First-principles data

Fm-3m Pd(111) on P63/mmc BN(0001) by r2SCAN+rVV10 (remark: this method failed a lab check: work of separation) => W_sep 0.65 J m⁻²
Ag₂MnSnBr₆ (space group R3̄) by DFT-HSE06 => theoretical energy gap 3.44 eV
forsterite (magnesium orthosilicate), p-type transport by r2SCAN with spin–orbit coupling => Seebeck coefficient α for a doping density of 1e+18/cm³ at 300 K 616 uV/K, Seebeck coefficient α for a doping density of 1e+19/cm³ at 300 K 418 uV/K, Seebeck coefficient α for a doping density of 1e+20/cm³ at 300 K 227 uV/K, Seebeck coefficient α for a doping density of 1e+21/cm³ at 300 K 77 uV/K
silver monofluorophosphate (space group C2/c), point defect Agᵢ, at the chemical potential limit most favorable to the defect by r2SCAN with HSE06 band edges (remark: further charges may be stable) => defect formation energy of the -1 charge state for E_F at the valence band edge 3.74 eV
ZrW3Ge2 (space group I4mm) by DFT-PBEsol => theoretical energy gap 0.00 eV
Sr₄AgSn₈ (space group Pmm2) by DFT-r2SCAN => Ag–Sn nearest-neighbor distance 2.73 Å, d_NN(Sn–Sn) 2.81 Å, Sr–Ag nearest-neighbor distance 3.39 Å, Sr–Sn nearest-neighbor distance 3.43 Å
orthorhombic-I HfO2 (space group Pbca), Hf 4f core level, reference: hafnium, in space group 194 by DFT-r2SCAN => binding energy relative to the valence band maximum 14.24 eV, core-level shift 0.04 eV, core-level binding energy shift due to initial-state effects -1.86 eV, screening contribution to the core-level shift 1.91 eV
KCuCdS₂ (space group P2/c) by r2SCAN+rVV10 => number of electrons in occupied 3p states per K atom 6.0, occupied K 3p band center relative to the valence band maximum -13.40 eV, number of electrons in occupied 3d states per Cu atom 9.7, occupied Cu 3d band center relative to the valence band maximum -1.65 eV, number of electrons in occupied 4d states per Cd atom 10, occupied Cd 4d band center relative to the valence band maximum -8.08 eV
ordered Mg₀.₅Zn₀.₅Pd₃ (space group P4/mmm) by DFT-r2SCAN => K_0 156 GPa
8H-silicon carbide, -0.8% equibiaxial strain in (112̄0) by DFT-PBEsol => theoretical energy gap 1.56 eV [expt.: unstrained SiC (8-layer polytype, P63mc): band gap 2.8 eV (optical)]
ZrCu2Zn (space group F-43m) by DFT-r2SCAN => formation enthalpy -0.17 eV/atom
BaYCuTe₃ (space group P2₁/m) by r2SCAN+rVV10 => principal component of the electric field gradient at the copper site 1.39 ×10²¹ V/m², asymmetry parameter η of the Cu EFG tensor 0.24, magnitude of e²qQ/h at the Cu site 7.42 MHz, maximum copper nuclear quadrupole resonance (NQR) frequency 3.74 MHz
BaLaMg₂Ru (space group P4/mmm) by DFT-r2SCAN => magnitude of e²qQ/h at the La site 84.6 MHz, maximum lanthanum nuclear quadrupole resonance (NQR) frequency 18.1 MHz, principal component of the electric field gradient at the magnesium site -3.11 ×10²¹ V/m², asymmetry parameter η of the Mg EFG tensor 0.18, magnitude of e²qQ/h at the Mg site 15.0 MHz, maximum magnesium nuclear quadrupole resonance (NQR) frequency 4.47 MHz
Ba₃Sc₂Ge₄O₁₄ (space group C2) by DFT-r2SCAN => dimensionless Fröhlich coupling strength for electrons 2.52, binding energy of the electron polaron 135 meV, conduction-band polaron mass 0.77 mₑ, hole–LO-phonon Fröhlich coupling α_h 13.9, effective LO phonon energy ħω_LO 52 meV
Ba₃CoSb₂O₉ (space group P3̄m1) by r2SCAN+U => phonon contribution to the Helmholtz free energy (T = 50 K) 54 meV per atom, phonon contribution to the Helmholtz free energy (T = 100 K) 52 meV per atom, phonon contribution to the Helmholtz free energy (T = 200 K) 41 meV per atom, phonon contribution to the Helmholtz free energy (T = 298 K) 20 meV per atom, phonon contribution to the Helmholtz free energy (T = 600 K) -80 meV per atom, phonon contribution to the Helmholtz free energy (T = 1000 K) -271 meV per atom
FrRb₂Au₃Sb₂ (space group R3̄m) by r2SCAN+rVV10 (remark: without LO-TO splitting) => highest-frequency Γ mode without LO–TO splitting 188 1/cm
Ba2Ti2O5 (space group P4/mmm) by r2SCAN+DMFT at 600 K => magnetic-ion PDOS normalized to the total DOS at the poorer DMFT gap edge (0 when the gap is absent or determined by a wide band) 0.00 %
Sr₃B₂N₄ (space group P2₁2₁2₁) by DFT-r2SCAN => number of electrons in occupied 2p states per B atom 1.5, occupied B 2p band center relative to the valence band maximum -2.70 eV, number of electrons in occupied 2p states per N atom 4.4, occupied N 2p band center relative to the valence band maximum -1.86 eV
ReRh₂ (space group Cmcm) by vdW-DF3-opt1 => average DOS within approximately ±0.2 eV of the Fermi level 0.644 states/eV per atom
MgYAuGa (space group F-43m), +2% uniaxial strain along [110], other dimensions held by TM (remark: doubtful: the cell may not be fully relaxed) => total energy per atom referenced to zero strain 3.711 meV per atom, uniaxial stress σ (positive in tension) 2.930 GPa
PtSc₂S₄ (space group C2/c) by r2SCAN+rVV10 => net spin moment 0.00 μB/atom
Ag2SnAsTe4 (space group P2/m) by r2SCAN+rVV10 => D(E_F) 0.20 per eV per atom
ScTiB₄(112̄4) (space group P6/mmm) by DFT-r2SCAN => surface energy σ 3.12 J m⁻²
cubic double perovskite barium gadolinium niobate by DFT-r2SCAN => average spin moment per Gd atom including induced moments 7 μB
La2CuGa10 (space group I4/mmm) by DFT-r2SCAN => rigidity modulus 42.0 GPa, Young's modulus of elasticity 107 GPa, ν 0.27, crystal density 6.88 g/cm^3, bulk modulus −V(∂P/∂V) 78.2 GPa, universal anisotropy index A^U 0.96
MnPt₅ (space group Cmmm) by DFT-r2SCAN => elastic constant C11 315 GPa, elastic constant C12 197 GPa, elastic constant C13 214 GPa, elastic constant C22 314 GPa, elastic constant C23 191 GPa, elastic constant C33 323 GPa
Pa₂NpO₆ (space group P3̄m1) by r2SCAN+U => theoretical band gap of the insulating spin channel 4.15 eV
CsKAl₂Cl₈ (space group R3̄) by r2SCAN+rVV10 => magnitude of e²qQ/h at the K site 0.012 MHz, maximum potassium nuclear quadrupole resonance (NQR) frequency 0.006 MHz, principal component of the electric field gradient at the aluminum site -0.117 ×10²¹ V/m², asymmetry parameter η of the Al EFG tensor 0.00, magnitude of e²qQ/h at the Al site 0.416 MHz, maximum aluminum nuclear quadrupole resonance (NQR) frequency 0.125 MHz
TaNb14Ge (space group P4/mmm) by DFT-r2SCAN (remark: metallic, and in good metals electrons carry most of the heat) => bulk modulus divided by modulus of rigidity 4.88, longitudinal speed of sound 4.96 km/s, v_t 1.99 km/s, average speed of sound 2.25 km/s, characteristic Debye temperature Θ 257 K, theoretical minimum κ_L 0.73 W/m-K
C₁₃H₁₆O₃ (space group P2₁) by r2SCAN+rVV10 => number of electrons in occupied 2p states per C atom 2.8, occupied C 2p band center relative to the valence band maximum -4.32 eV, number of electrons in occupied 1s states per H atom 0.7, occupied H 1s band center relative to the valence band maximum -4.97 eV, number of electrons in occupied 2p states per O atom 4.6, occupied O 2p band center relative to the valence band maximum -3.74 eV
CsTl(NO₃)₂ (space group C2/c) by DFT-r2SCAN => E above hull 19 meV per atom, cohesive energy per atom 3.75 eV/atom, crystal density 3.87 g/cm^3, formation energy with SOC -0.795 eV/atom
CdI2-type SiS2 (space group P-3m1) by HSE06+D3 => CBM effective mass 0.38 mₑ